DFT results

LiS (#2)
functional: MACE-MPA-0 (machine-learned potential)
average volume per atom: 18 Å³ per atom

TiZrCN (P4mm)
functional: SCAN
average volume per atom: 11 Å³ per atom

Ti$_{4}$MoC$_{4}$N (#194)
functional: r2SCAN
average volume per atom: 10 Å³ per atom

MnNiSb$_{4}$ (#10)
functional: r2SCAN
average volume per atom: 23 Å³ per atom

titanite-type CaGe2O5 (C2/c), -1% biaxial strain in the (001) plane
functional: r2SCAN
average volume per atom: 11 Å³ per atom
experiment: unstrained CaGe2O5 (P1): volume = 11.28 Å³/atom (diffraction)

Y$_{2}$CoGa$_{4}$Ge$_{2}$ (#139)
functional: r2SCAN
average volume per atom: 18 Å³ per atom

LiPt$_{3}$ (#65)
functional: r2SCAN
average volume per atom: 14 Å³ per atom

LaZnInSe$_{3}$ (#63)
functional: r2SCAN+rVV10
average volume per atom: 28 Å³ per atom

RbSrPuCl$_{6}$ (#163)
functional: r2SCAN+U
average volume per atom: 36 Å³ per atom

Ru$_{2}$CuAl$_{6}$ (#15), -0.5% uniaxial strain along [010]
functional: r2SCAN
average volume per atom: 16 Å³ per atom

NaN$_{3}$ (#166), started as R-3m
functional: WC
average volume per atom: 15 Å³ per atom

Ce$_{5}$Th$_{3}$N$_{8}$ (#166)
functional: r2SCAN
average volume per atom: 17 Å³ per atom

YZn$_{2}$AlSi (#44)
functional: PBEsol
average volume per atom: 17 Å³ per atom

Na2CaSbH (P4/mmm)
functional: r2SCAN
average volume per atom: 22 Å³ per atom

Cs$_{2}$TlGaCl$_{6}$ (#225)
functional: BEEF-vdW
average volume per atom: 34 Å³ per atom

LaRh6Ge3As (P-6m2)
functional: r2SCAN
average volume per atom: 16 Å³ per atom

Pt$_{3}$Zn (#12)
functional: r2SCAN
average volume per atom: 15 Å³ per atom
experiment: Pt3Zn (Pm-3m): volume = 14.75 Å³/atom (diffraction)

Th$_{2}$CuAgP$_{2}$O$_{2}$ (#115)
functional: OFR2
average volume per atom: 16 Å³ per atom

Fe$_{2}$P$_{2}$O$_{7}$ (#12)
functional: r2SCAN+U
average volume per atom: 18 Å³ per atom
experiment: Fe2P2O7 (P21/c): volume = 11.11 Å³/atom (298 K, diffraction)

ordered Cd$_{0.5}$Zn$_{0.5}$S (#156), +1% biaxial strain in the (0001) plane
functional: LDA
average volume per atom: 22 Å³ per atom

ZnTa$_{2}$O$_{6}$ (#44)
functional: MACE-MPA-0 (machine-learned potential)
average volume per atom: 12 Å³ per atom
experiment: ZnTa2O6 (Pbcn): volume = 11.32 Å³/atom (diffraction)

EuSnI$_{4}$ (#12)
functional: r2SCAN+rVV10
average volume per atom: 42 Å³ per atom

Mg3Ni2Al (Fd-3m)
functional: r2SCAN
average volume per atom: 16 Å³ per atom

CoSb$_{2}$Te$_{5}$ (#12)
functional: r2SCAN+rVV10
average volume per atom: 29 Å³ per atom

La4PtSe3 (Cmmm), -0.5% uniaxial strain along [010]
functional: PET-OMAD-S (machine-learned potential)
average volume per atom: 27 Å³ per atom

Ba$_{2}$Cu$_{3}$S$_{5}$ (#65)
functional: PBEsol
average volume per atom: 23 Å³ per atom

Co6Ge2B (Amm2)
functional: r2SCAN
average volume per atom: 11 Å³ per atom

LiFeMoO$_{4}$Cl (#11)
functional: r2SCAN+U
average volume per atom: 15 Å³ per atom
experiment: volume = 15.05 Å³/atom (diffraction)

MnSi2 (Fm-3m)
functional: r2SCAN
average volume per atom: 14 Å³ per atom

C$_{6}$H$_{6}$CoN$_{8}$O$_{4}$ (#15)
functional: r2SCAN+rVV10
average volume per atom: 10 Å³ per atom
experiment: volume = 10.05 Å³/atom (293 K, diffraction)

Sn5C4Si3 (P3m1)
functional: PBEsol
average volume per atom: 17 Å³ per atom

YB$_{4}$ (#127)
functional: r2SCAN
average volume per atom: 10 Å³ per atom
experiment: volume = 10.16 Å³/atom (diffraction)